Simulation summary

formula; symmetry; case; method; result; measured
Fe2Pt9Au; #123; -; r2SCAN meta-GGA; "sizes of spin moments (with spin-orbit coupling, Fe) 3.55 μB; net spin moment (with spin-orbit coupling) 9.72 μB per formula unit"; -
SrWO4; #36; -; r2SCAN meta-GGA; density 6.89 g/cm³; SrWO4 (scheelite, I41/a): density = 6.354 g/cm³
berlinite (AlPO4); -; at 300 K; r2SCAN meta-GGA; isochoric heat capacity 1.93 MJ/(m³ K); -
GaAl3N4; C2/m; -3% biaxial strain in the (001) plane; MS2; calculated band gap 3.56 eV; Al0.75Ga0.25N (alloy, wurtzite, P63mc): band gap = 5.25 eV (film, 300 K, deep-UV photoluminescence)
CdSb2; I4122; -; HSE06 hybrid DFT; lowest optical phonon at the zone centre (negative if imaginary) 38.35 cm⁻¹; -
PdPt2; #139; -; r2SCAN meta-GGA; "permittivity at 633 nm (ε1) -24; permittivity at 633 nm (ε2) 21"; -
SrPd3Cu2; #191; -; r2SCAN meta-GGA; resistivity times mean free path along worst axis 18.6 ×10⁻¹⁶ Ω m²; -
Ba4Ga4SnSe12; #114; on the r2SCAN+rVV10 structure; an optimally tuned hybrid with spin-orbit coupling; calculated band gap 2.96 eV; band gap = 2.16 eV (tetragonal)
Mg5NiO6; #12; -; HSE06 hybrid DFT; calculated band gap 5.26 eV; -
grattarolaite (Fe3O3(PO4)); -; -; Boltzmann equation in the hybrid HSE06; "share of the lattice thermal conductivity that is tunnelling between modes at 300 K by the Boltzmann equation in HSE06 7.50 %; mean width of the phonons, as a share of their frequency, at 300 K by the Boltzmann equation in HSE06 2.42 %"; -
BaGdF5; #15; -; r2SCAN meta-GGA; "highest phonon frequency 475 cm-1; highest longitudinal phonon frequency at gamma 473 cm-1; mean phonon frequency 220 cm-1; Debye temperature of the mean phonon frequency 422 K; widest phonon gap 0 cm-1; zero point energy 41.0 meV/atom"; -
Sn3Pb2Si; #156; -; HSE06 hybrid DFT; density of states within about 0.4 eV of the Fermi level 0.126 states/eV per atom; -